With r2SCAN, we obtain for PbWF$_6$ in I4/m a formation energy from the elements of -2.42 eV/atom.
With LDA, we obtain for BaSnO$_2$ in Pmmn (remark: doubtful: it includes the strain energy of another functional's geometry) a formation energy from the elements of -2.13 eV/atom.
With r2SCAN+U+rVV10, we obtain for KMo2Br11 in P-1 a formation energy from the elements of -0.70 eV/atom.
As measured, NbNi3 (Pmmn) has a formation enthalpy of -127.2 kJ/mol (powder, calorimetry). Calculations on D0a NbNi$_3$ with r2SCAN yield a formation energy from the elements of -0.28 eV/atom.
With r2SCAN, we obtain for BaPd(SeO3)2 in C2/c a formation energy from the elements of -1.39 eV/atom.
Calculations on YbCd(OH)$_2$Cl$_2$ in P3m1 with r2SCAN+rVV10 yield a formation energy from the elements of -1.83 eV/atom.
Calculations on Ta$_2$Nb$_2$GeP$_7$ in P1 with r2SCAN yield a formation energy from the elements of -0.65 eV/atom.
With HSE06, we obtain for CuAg$_3$Cd$_2$Si$_2$Te$_8$ in C2 a formation energy from the elements of -0.28 eV/atom.
Calculations on Ag$_2$GeF$_6$ in P2$_1$/c with r2SCAN yield a formation energy from the elements of -2.05 eV/atom.
Calculations on BaSrTiF$_6$ in Pc with r2SCAN+U yield a formation energy from the elements of -3.88 eV/atom.
Calculations on CsLaCuO$_3$ in C2/m with r2SCAN yield a formation energy from the elements of -2.17 eV/atom.
With LAK, we obtain for BaYFe$_2$O$_5$ in P4/mmm (remark: not the ground state; doubtful: it includes the strain energy of another functional's geometry) a formation energy from the elements of -2.62 eV/atom.
When V2AlC (P63/mmc) is measured, the formation enthalpy is -188 kJ/mol, or -0.488 eV per atom (at 298 K, from a reaction's equilibrium temperature). With MS2, we obtain for V$_2$AlC MAX phase in P6$_3$/mmc a formation energy from the elements of -0.53 eV/atom.
Calculations on ZrSi2S6 in P21/c with r2SCAN+rVV10 yield a formation energy from the elements of -1.09 eV/atom.
Experimentally, HfBr4 (Pa-3) has a formation enthalpy of -767.3 kJ/mol (298.15 K). Calculations on HfBr$_4$ in P2/c with rVV10 yield a formation energy from the elements of -1.68 eV/atom.
Calculations on BaNi$_2$(PO$_4$)$_2$ in R$\bar{3}$ with r2SCAN+U yield a formation energy from the elements of -2.45 eV/atom.
Calculations on Na$_2$PaSb$_2$Se$_6$ in C2/m with r2SCAN+rVV10 yield a formation energy from the elements of -0.96 eV/atom.
Calculations on CuHg$_2$GaSe$_3$S in Cm (Cm order with 50% unlike pairs) with PBEsol yield a formation energy from the elements of -0.35 eV/atom.
Calculations on Hf$_2$Cu in C2/m with r2SCAN yield a formation energy from the elements of -0.08 eV/atom.
With r2SCAN, we obtain for La$_2$Rh$_4$Zn$_3$ in R$\bar{3}$m a formation energy from the elements of -0.45 eV/atom.
Calculations on CuAl3Se5 in P1 with r2SCAN yield a formation energy from the elements of -0.89 eV/atom.
Calculations on Ta$_2$IrRu$_5$Si$_4$ in I4/mmm with OFR2 yield a formation energy from the elements of -0.52 eV/atom.
With HSE06, we obtain for SrAg$_2$SiSSe$_3$ in P1 a formation energy from the elements of -0.90 eV/atom.
Calculations on Mg2Pt4In3 in Cmce with r2SCAN yield a formation energy from the elements of -0.59 eV/atom.